First-principles data

Crystal	Symmetry	System	lab value	Method	Remark	Result
CaBr2Cl2	P-1	-	-	r²SCAN	-	average ε∞ 3.637; direction-averaged n(0) 1.907
LiSbTe2	R-3m	-	-	PBEsol	doubtful	average ε∞ 20.34; direction-averaged lattice contribution to the thermal conductivity at room temperature 1.325 W/m-K; κL (⊥ c, 300 K) 1.525 W/m-K; c-axis phonon thermal conductivity κph at room temperature 0.925 W/m-K; average lattice thermal conductivity of the isotopically pure crystal at room temperature 1.335 W/m-K; direction-averaged n(0) 4.510
KZn2AlO4	I-42m	-	-	EV93	-	average ε∞ 3.533; direction-averaged n(0) 1.880; extraordinary minus ordinary refractive index -0.086
In2Al3N5	R3m	-1% biaxial strain in the (0001) plane	-	PBEsol	doubtful	average ε∞ 6.014; direction-averaged n(0) 2.452
AlGaInP2As	Cm	-	-	r²SCAN	-	average ε∞ 9.325; direction-averaged n(0) 3.054
InLiNa4O4	C2	-	-	PBEsol	doubtful	average ε∞ 3.651; direction-averaged n(0) 1.911
Ca4SSe3	Cmmm	under biaxial strain of -3.6% in the (001) plane	-	r²SCAN+D4	-	average ε∞ 5.096; direction-averaged n(0) 2.257
Ga4MgO7	C2/c	-	-	r²SCAN+D3(BJ)-ATM	-	average ε∞ 3.215; direction-averaged n(0) 1.793
BaAlGaB2O7	R3	-1.2% uniaxial strain along [11-20]	-	PBEsol	-	average ε∞ 2.632; direction-averaged n(0) 1.622
LiScC	F-43m	+2% uniaxial strain along [111]	-	PBEsol	doubtful	average ε∞ 11.51; direction-averaged n(0) 3.393
BaC2N2Se2	C2/c	-	-	PBEsol	-	average ε∞ 3.756; direction-averaged n(0) 1.938
Au2KPSe4	I222	-	-	PBEsol	doubtful	average ε∞ 7.915; direction-averaged n(0) 2.813
chalcopyrite AgGaSe2	I-42d	-	electronic permittivity = 6.8 (298 K), refractive index = 2.8 (chalcopyrite)	r²SCAN	doubtful	average ε∞ 7.772; direction-averaged n(0) 2.788
CsLiHfBr4Cl2	C2	-	-	SG4	-	average ε∞ 2.889; direction-averaged n(0) 1.700
Fr2AsOCl4F	I4mm	-	-	r²SCAN+D3(BJ)	-	average ε∞ 2.679; direction-averaged n(0) 1.637; extraordinary minus ordinary refractive index -0.072
GaB2P2Sb	P3m1	-	-	AK13	doubtful	average ε∞ 9.584; direction-averaged n(0) 3.096
alpha-PbO2-type GeO2	Pbcn	-	GeO2 (P42/mnm): electronic permittivity = 4.4 (along c); GeO2 (amorphous): refractive index = 1.607 (at 589 nm)	AM05	-	average ε∞ 4.345; direction-averaged n(0) 2.084
NaAgC2N2	R-3m	-	-	PBEsol	-	average ε∞ 3.217; direction-averaged n(0) 1.794; extraordinary minus ordinary refractive index 0.060
CuAuNa2Se2	C2/m	-	-	r²SCAN+D3(BJ)-ATM	doubtful	average ε∞ 6.982; direction-averaged n(0) 2.642
CuLi4NBrCl	Imm2	under biaxial strain of +0.5% in the (010) plane	-	r²SCAN+D4	-	average ε∞ 4.032; direction-averaged n(0) 2.008
LiKSO4	I-4	-	LiKSO4 (II, P63): size of the birefringence = 0.0006 (at 546.1 nm); LiKSO4 (P63): refractive index = 1.4697 (single crystal, at 656 nm, in the basal plane)	LDA	-	average ε∞ 2.122; direction-averaged n(0) 1.457; extraordinary minus ordinary refractive index -0.005
In2O3	C2/m	on the lattice of Sc2O3	unstrained In2O3 (Ia-3): electronic permittivity = 4.08 (single crystal), refractive index = 2.043 (single crystal, at 800 nm)	r²SCAN+D3(BJ)	-	average ε∞ 4.428; direction-averaged n(0) 2.104
ZnSr2O2Br2	C2/m	under biaxial strain of -0.5% in the (100) plane	-	r²SCAN+D3(BJ)-ATM	-	average ε∞ 3.513; direction-averaged n(0) 1.874
WRb3O3F3	R3	-	-	PBEsol	-	average ε∞ 2.538; direction-averaged n(0) 1.593; extraordinary minus ordinary refractive index -0.065
In2P2S2Te5Se	P1	+0.5% [010] uniaxial strain	-	r²SCAN	doubtful	average ε∞ 8.150; direction-averaged n(0) 2.855
SrIn2O4	Ama2	-	-	PBEsol	doubtful	average ε∞ 4.052; direction-averaged n(0) 2.013
Ti3GeO8	P-4m2	-	-	r²SCAN	-	average ε∞ 2.751; direction-averaged n(0) 1.659; extraordinary minus ordinary refractive index -0.006
Sr2OIBr	Ima2	-	-	r²SCAN	-	average ε∞ 3.385; direction-averaged n(0) 1.840
LiGaSiSe4	I-4	-	-	r²SCAN+D3(BJ)	-	average ε∞ 5.434; direction-averaged n(0) 2.331; extraordinary minus ordinary refractive index 0.047
MgPb3S4	Amm2	-	-	r²SCAN	doubtful	average ε∞ 9.388; direction-averaged n(0) 3.064
B6Sb5P	P31m	+3% shear strain between [11-20] and [0001]	-	r²SCAN	doubtful	average ε∞ 10.57; direction-averaged n(0) 3.252
Ru3As7P5	P1	+3% [010] uniaxial strain	-	r²SCAN	doubtful	average ε∞ 17.91; direction-averaged n(0) 4.232